According to HSE06+D3(BJ), PdGeS4 (P2/m, monoclinic) (on the lattice of PdGeSe4) has a computed Eg^dir of 1.567 eV. According to r2SCAN+U, Pd3CuO4 (Pnnm, orthorhombic) (temperature: 300) (remark: without scattering by spins) has a lattice thermal conductivity along the most conductive direction at room temperature (BTE, r2SCAN+U) of 56.62 W m⁻¹ K⁻¹, an orientation-averaged κph at room temperature with all elements monoisotopic (Boltzmann transport, r2SCAN with a Hubbard U correction) of 58.87 W m⁻¹ K⁻¹, a r2SCAN+U phonon thermal conductivity in the a direction at room temperature from Boltzmann transport theory of 52.32 W m⁻¹ K⁻¹, a κ_lat,b (300 K, BTE, r²SCAN+U) of 54.52 W m⁻¹ K⁻¹ and a r²SCAN+U Boltzmann transport lattice thermal conductivity κ_lat along [001] at room temperature of 56.62 W m⁻¹ K⁻¹. According to r2SCAN+rVV10 with dielectric-dependent hybrid r2SCAN band edges, zinc-blende BeTe (110)/tetragonal Ga2AsP (112) [zincblende (110)], fit 2 (remark: not checked against measurements) has a VBO (BeTe − Ga2AsP) of -0.13 eV and a CBO (BeTe − Ga2AsP) of 0.75 eV. According to r2SCAN meta-GGA, α-niobium hemicarbide (Pnma, orthorhombic) has a C11 of 440 GPa, a C12 of 135 GPa, a C13 of 150 GPa, a C22 of 454 GPa, a C23 of 123 GPa and a C33 of 433 GPa. At the r2SCAN meta-GGA level, Sc5Co2Ni (I4/mcm) shows a mean net atomic charge of Sc from Bader analysis of 1.34 e, a mean net atomic charge of Co from Bader analysis of -1.95 e and a mean net atomic charge of Ni from Bader analysis of -2.79 e. According to r2SCAN meta-GGA, Zn4Au8Ba (I4/mmm, tetragonal) has a mean net atomic charge of Ba from Bader analysis of 1.32 e, a mean net atomic charge of Au from Bader analysis of -0.43 e and a mean net atomic charge of Zn from Bader analysis of 0.52 e. According to r2SCAN+rVV10, rhombohedral barium bismuth oxide (R-3, rhombohedral) (+0.75% biaxial strain in the (11-20) plane) has an average in-plane normal stress (+ tensile, − compressive) of 0.617 GPa. At the r2SCAN meta-GGA level, M'-type gadolinium orthotantalate shows a largest on-site spin moment (sphere-integrated) of 6.87 μB. At the r2SCAN+U level, Ti2Fe2O7 (C2/m, monoclinic) shows a magnetization M of 0.00 μB/atom. At the optB86b-vdW level, CaCu5-type lanthanum pentanickel (P6/mmm, hexagonal) shows a polycrystalline shear modulus G of 61.9 GPa, an orientation-averaged Young's modulus of 163 GPa, a ν_iso of 0.314, a single-crystal elastic constant C11 of 216 GPa, a single-crystal elastic constant C12 of 116 GPa and a single-crystal elastic constant C13 of 94.5 GPa. Experiment gives LaNi5 (P6/mmm) a shear modulus of 62.34 GPa (polycrystal, 0 K, resonant ultrasound), a Young's modulus of 162.8 GPa (0 K, resonant ultrasound), a Poisson's ratio of 0.31 (ultrasound), a C11 of 190 GPa (hexagonal), a C12 of 96.9 GPa (hexagonal) and a C13 of 84.8 GPa (hexagonal). According to r2SCAN+rVV10, SnSe2 (stannic selenide) (P-1, triclinic) has a cell volume per atom of 26.7 Å3/atom. In experiments on SnSe2 (P-3m1), the volume is 25.74 Å³/atom (diffraction). At the r2SCAN meta-GGA level, La4IrAg (F-43m) shows a cell volume per atom of 29.7 Å3/atom. According to r2SCANh, TaTiNdO6 (P312, trigonal) (remark: without LO-TO splitting) has a maximum zone-center phonon frequency (no LO-TO splitting) of 773 cm-1. According to r2SCAN meta-GGA, InSc (Cmcm, orthorhombic) has a computed Eg of 0.00 eV. According to r2SCAN meta-GGA, As2O5 (arsenic anhydride) (P2_12_12_1, orthorhombic) has an electron effective mass along the a axis of 0.38 m0, an electron m* (∥ c) of 0.43 m0 and a me*[010] of 0.45 m0. At the r2SCAN with HSE06 band edges level, a-Al2O3 with a Zr3Mo overlayer (remark: a learned potential made the glass; doubtful) shows a p-type barrier height of 4.59 eV. According to r2SCAN meta-GGA, MgSnF4 (Cmc21) has a computed derivative of the smallest direct gap with respect to ln V of 1.59 eV and a bulk modulus under hydrostatic loading of 42.4 GPa. At the r2SCAN meta-GGA level, Li4ZrRuO6 (C2) shows a ΔE_hull of 34 meV/atom, a cohesive energy Ec of 5.25 eV atom⁻¹ and a density ρ of 4.57 g/cm^3. At the r2SCAN with spin–orbit coupling level, electrons in Sc2CaTe4 (P2/m, monoclinic) (remark: The undoped crystal's own electrons and holes change the coefficient by 10 μV/K or more up to 10¹⁸ per cm³ at 300 K, up to 10¹⁹ at 600 K and up to 10²⁰ at 900 K, and the second set's often at heavier doping and lower temperature too. Those values hang on the gap, and on giving electrons and holes the same relaxation time. r2SCAN usually makes a gap too narrow. HSE06 gives these bands a gap of 0.54 eV) shows a 900 K Seebeck coefficient when doped to 1e+18 carriers per cubic centimeter of -3 μV K⁻¹, a 900 K Seebeck coefficient when doped to 1e+19 carriers per cubic centimeter of -72 μV K⁻¹, a 900 K Seebeck coefficient when doped to 1e+20 carriers per cubic centimeter of -233 μV K⁻¹ and a 900 K Seebeck coefficient when doped to 1e+21 carriers per cubic centimeter of -106 μV K⁻¹. According to r2SCAN meta-GGA, amorphous Ni-B alloy (19 at.% B, balance Ni) (remark: a learned potential made the glass) has an isochoric specific heat capacity from harmonic phonons at 100 K of 0.227 kJ/(kg K), an isochoric specific heat capacity from harmonic phonons at 150 K of 0.321 kJ/(kg K), an isochoric specific heat capacity from harmonic phonons at 200 K of 0.377 kJ/(kg K), an isochoric specific heat capacity from harmonic phonons at 250 K of 0.413 kJ/(kg K), an isochoric specific heat capacity from harmonic phonons at room temperature of 0.436 kJ/(kg K) and an isochoric specific heat capacity from harmonic phonons at 400 K of 0.462 kJ/(kg K). At the r2SCAN+rVV10 level, Bi2InAu4Sb (I4/mmm, tetragonal) shows a Fermi-level DOS including spin-orbit effects of 0.44 per eV per atom. According to r2SCAN meta-GGA, LiCsI2 (P4/nmm, tetragonal) (-3% uniaxial strain along [001]) has an avg. transverse strain εT of 0.324 %. According to r2SCAN+rVV10, hexagonal WSe2 (0001) covered by cubic ZnSe (110) has a W_sep of 0.241 J m⁻², a shortest interfacial contact distance of 3.52 Å and an interface dipole potential step ΔV of 0.0690 eV. According to r2SCAN meta-GGA, SmNiGa2 (Cmmm) has an ωp of 4.69 eV, a vF,rms of 5.49 ×10⁵ m/s, a resistivity–mean free path product (ρλ) of 12.6 ×10⁻¹⁶ Ω m², a lowest plasma frequency ωp of 2.34 eV, a maximum Drude plasma frequency of 5.70 eV and a ρ × λ (best axis) of 8.35 ×10⁻¹⁶ Ω m². At the r2SCAN meta-GGA level, BaCa2Bi2 (P-3m1) shows a bulk modulus of 29 GPa. According to r2SCAN with spin–orbit coupling, Pd3Rb2S4 (Fmmm, orthorhombic) (remark: The undoped crystal's own electrons and holes change the coefficient by 10 μV/K or more up to 10¹⁸ per cm³ at 900 K, and the second set's often at heavier doping and lower temperature too. Those values hang on the gap, and on giving electrons and holes the same relaxation time. r2SCAN usually makes a gap too narrow. HSE06 gives these bands a gap of 2.20 eV) has a relaxation-time-normalized electrical conductivity of the undoped crystal at 900 K of 0.0037 ×10¹⁸ per Ω m s. At the r2SCAN meta-GGA level, SrZnF4 (I41/a) (+0.5% biaxial strain in the (100) plane) shows a cell length c of 11.68 Å, a density ρ of 4.387 g/cm^3, an average nearest-neighbour interatomic distance of 2.018 Å, a shortest Sr nearest-neighbour distance of 2.477 Å, a maximum distance from Sr to its first-shell neighbors of 2.515 Å and a lattice strain Δd/d0 of the (100) planes of -0.639 %. When unstrained SrZnF4 (I41/a) is measured, a = 5.448, c = 11.657 Å (diffraction). At the r2SCAN+rVV10 level, C15H7N3S2 (P2_1/m, monoclinic) shows an energy separation between the two highest valence bands of 0.15 eV. At the DFT (PBEsol) level, Ni2HfB2 (I4/mmm, tetragonal) shows a min. optical phonon freq. at Γ (imag. as negative) of 162.2 cm-1, a ρab (phonon-limited, 300 K) of 19.57 μΩ cm, a phonon contribution to the c-axis resistivity at room temperature of 7.695 μΩ cm, a λep of 0.297 and an electron mean free path at room temperature of 9.105 nm. According to PET-MAD-S 1.6 (machine-learned potential), Sn2Pb5S7 (Immm, orthorhombic) has a min. optical phonon freq. at Γ (imag. as negative) of -123.1 cm-1. According to r2SCAN+rVV10, Ca(SCN)2·2H2O (Pnma, orthorhombic) has a computed direct band gap of 4.32 eV. At the r2SCAN meta-GGA level, GaRh2YGe (I4mm, tetragonal) (remark: metallic, and in good metals electrons carry most of the heat) shows a K/G of 2.06, a longitudinal wave speed cL of 5.25 km/s, a shear sound velocity of 2.85 km/s, an average sound velocity of 3.18 km/s, a Debye temperature of 364 K and a κL,min of 0.90 W m⁻¹ K⁻¹.